DFT results

According to DFT-r2SCAN, Ca₂Ga₂Te (R3̄m, No. 166) has a cell volume per atom of 26.6 Å³ per atom. According to DFT-PBEsol, MnFeCo6Pt2Ni6 (I-42m) has a cell volume per atom of 11.2 Å³ per atom. According to DFT-r2SCAN, AlB2-type titanium diboride (P6/mmm, No. 191) (at a pressure of 1.5 GPa) has a cell volume per atom of 8.5 Å³ per atom. In the lab, TiB2 (P6/mmm) at ambient pressure shows a volume of 8.55 Å³/atom (diffraction). At the r2SCAN+rVV10 level, Sn₅As₂Te₈ (P3̄m1, No. 164) shows a cell volume per atom of 30.2 Å³ per atom. At the PET-OMat-S (machine-learned potential) level, Al₃P₂Sb (I4̄m2, No. 119) shows a cell volume per atom of 23.7 Å³ per atom. According to PBEsol+D3, ordered Mg₀.₅Cd₀.₅S (P4̄m2, No. 115) ((001) in-plane biaxial strain of +2%) has a cell volume per atom of 23.1 Å³ per atom. According to MACE-MPA-0 (machine-learned potential), alpha-germanium telluride ((0001) in-plane biaxial strain of -2%) has a cell volume per atom of 28.3 Å³ per atom. Measurements on unstrained GeTe (Fm-3m) find a volume of 27.27 Å³/atom (diffraction). At the DFT-r2SCAN level, kotoite-type magnesium orthoborate shows a cell volume per atom of 9.3 Å³ per atom. Experiment gives it a volume of 9.29 Å³/atom (diffraction). According to DFT-r2SCAN, Hg₂SiF₆ (R3m, No. 160) has a cell volume per atom of 19.1 Å³ per atom. According to DFT-r2SCAN, VCo3B4 (Pmm2) has a cell volume per atom of 8.1 Å³ per atom. According to DFT-r2SCAN, Fe₃CoRh₄ (Im3̄m, No. 229) has a cell volume per atom of 13.3 Å³ per atom. According to PET-MAD-S 1.6 (machine-learned potential), Ba (Im-3m) has a cell volume per atom of 63.0 Å³ per atom. Experimentally, it has a volume of 62.50 Å³/atom (5 K, diffraction). According to DFT-r2SCAN, MgZrS₂ (P6₃/mmc, No. 194) has a cell volume per atom of 17.7 Å³ per atom. At the DFT-r2SCAN level, magnesium perchlorate (Mg(ClO₄)₂) (P2₁/c, No. 14) shows a cell volume per atom of 12.9 Å³ per atom. In experiments on it, the volume is 12.82 Å³/atom (296 K, diffraction). According to DFT-PBE, TiNbB (P3m1, No. 156) has a cell volume per atom of 14.5 Å³ per atom. According to DFT-PBE, wurtzite ZnO (P63mc) (+1% biaxial strain in the (0001) plane) has a cell volume per atom of 12.6 Å³ per atom. In the lab, unstrained ZnO (P63mc) shows a volume of 11.90 Å³/atom (293 K, diffraction). According to EAM (force field), Al (Fm-3m) (-1.5% biaxial strain in the (001) plane) has a cell volume per atom of 16.4 Å³ per atom. When unstrained Al (Fm-3m) is measured, the volume is 16.60 Å³/atom (diffraction). According to DFT-PBEsol, Fe₂NiPtB₄ (Pm, No. 6) (1/1 superlattice) has a cell volume per atom of 8.4 Å³ per atom. According to DFT-r2SCAN, rock salt scandium nitride (uniaxially strained by +2% along [001]) has a cell volume per atom of 11.5 Å³ per atom. Measurements on unstrained ScN (Fm-3m) find a volume of 10.94 Å³/atom (diffraction). At the DFT-r2SCAN level, AlSb (F-43m) shows a cell volume per atom of 29.5 Å³ per atom. Experimentally, it has a volume of 28.86 Å³/atom (diffraction). According to DFT-r2SCAN, Os₃Ge₇ (Im3̄m, No. 229) has a cell volume per atom of 16.6 Å³ per atom. At the r2SCAN+rVV10 level, CsAu₃O₂ (P3̄m1, No. 164) shows a cell volume per atom of 23.7 Å³ per atom. According to DFT-PBEsol, LiCu₂Al (Fm3̄m, No. 225) has a cell volume per atom of 12.2 Å³ per atom. According to DFT-r2SCAN, NiPtCu2 (I4/mmm) has a cell volume per atom of 12.2 Å³ per atom. At the DFT (LDA) level, SrCu₂Se₂ (I4/mmm, No. 139) shows a cell volume per atom of 18.8 Å³ per atom. According to DFT-PBE, Li₇CuGa₂ (Imma, No. 74) has a cell volume per atom of 15.8 Å³ per atom. According to DFT-r2SCAN, V2CoB2 (P4/mbm) has a cell volume per atom of 9.3 Å³ per atom. At the DFT-PBEsol level, ordered Cd₀.₅Zn₀.₅Se (P4̄m2, No. 115) (uniaxially strained by -1% along [001]) shows a cell volume per atom of 25.1 Å³ per atom. At the rev-vdW-DF2 level, WSTe (P6₃mc, No. 186) shows a cell volume per atom of 21.7 Å³ per atom. According to DFT-r2SCAN, Na₂CdSiO₄ (Pc, No. 7) has a cell volume per atom of 13.7 Å³ per atom. According to DFT-PBEsol, half-Heusler HfPtGe (uniaxially strained by +0.8% along [001]) has a cell volume per atom of 19.1 Å³ per atom. According to r2SCAN+rVV10, KAg₅Se (Cmcm, No. 63) has a cell volume per atom of 20.2 Å³ per atom.